DFT results

We ran r²SCAN on CuNiSb$_2$ in P$\bar{3}$m1 and found that its r2SCAN square-wire resistivity ρ (w = 8 nm, T = 300 K) is 20.5 uOhm cm.

When CdMg$_4$S$_5$ in C2/m is calculated with PBE, the ρ$_{calc}$ is 3.32 g/cm^3, the formation energy with respect to competing phases is 41 meV per atom and the cohesive energy per atom is 3.45 eV/atom.

We ran PET-MAD, anharmonic (SCPH), at 300 K, on a structure that the potential relaxed and DFT didn't on KSiBO$_4$ in F$\bar{4}$3m (temperature: 300) and found that its V(300 K) from SCPH with an ML potential is 12.66 Å³ per atom.

We ran PBE on NbTaC in P3m1 (on the lattice of TaNbN) and found that its electronic density of states near the Fermi level (within about 0.2 eV) is 0.343 states/eV per atom and its mean Fermi velocity ⟨v$_F$⟩ is 3.518 10⁵ m/s.

We ran RPBE on a (0 0 1) slab of BiAc$_2$Te in I4$_1$/amd and found that its RPBE adsorption energy of H is 0.22 eV, its CO adsorption energy (RPBE) is -0.43 eV and its energy of adsorption of H minus that of CO using the Hammer–Hansen–Nørskov revised PBE (RPBE) functional is 0.64 eV.

When Be$_4$URbP$_4$ in P4/mmm is calculated with r²SCAN, the rigidity modulus is 44.6 GPa and the Young's modulus (Y) is 109 GPa.

When hexagonal diamond Sn in P63/mmc is calculated with PBEsol, the volume per atom is 34.8 Å³ per atom. In experiments on Sn (I41/amd), the volume is 27.05 Å³/atom (diffraction).

We ran HSE06 on ReKO$_4$ in I4$_1$/a and found that its E$_f$ is -1.87 eV/atom. When it is measured, the formation enthalpy is -264.02 kcal/mol (298 K).

When LaTa3WO12 in Pm is calculated with r²SCAN, the net magnetic moment μ is 0.00 μB/atom.

When PbGeS$_3$ in P2$_1$/c is calculated with r²SCAN+rVV10, the net magnetic moment μ is 0.00 μB/atom.

We ran r²SCAN on CuCeCsS$_3$ in Cmcm and found that its net magnetic moment μ is 0.00 μB/atom.

We ran r²SCAN+rVV10 on BeAgBO$_3$ in P1 and found that its B$_0$ is 98 GPa.

We ran HSE06@PBE on a 2D sheet of SnSe and found that its computed min. direct gap is 1.317 eV.

When CuIr$_2$W in P4/mmm is calculated with PBEsol, the volume per atom is 13.8 Å³ per atom.

We ran r²SCAN+rVV10 on Zr2N2Po in P63/mmc and found that its transparency bandwidth above the lowest plasmon energy is 0.06 eV, its hyperbolic bandwidth is 0.61 eV, its C* is 3, its color coordinate L* is 63, its a* (CIE 1976 L*a*b*) is -2 and its CIELAB b* is -2.

We ran r²SCAN+rVV10 on XeICl in P2$_1$/c and found that its ρ$_{calc}$ is 3.69 g/cm^3, its formation energy with respect to competing phases is 36 meV per atom and its cohesive energy per atom is 1.11 eV/atom.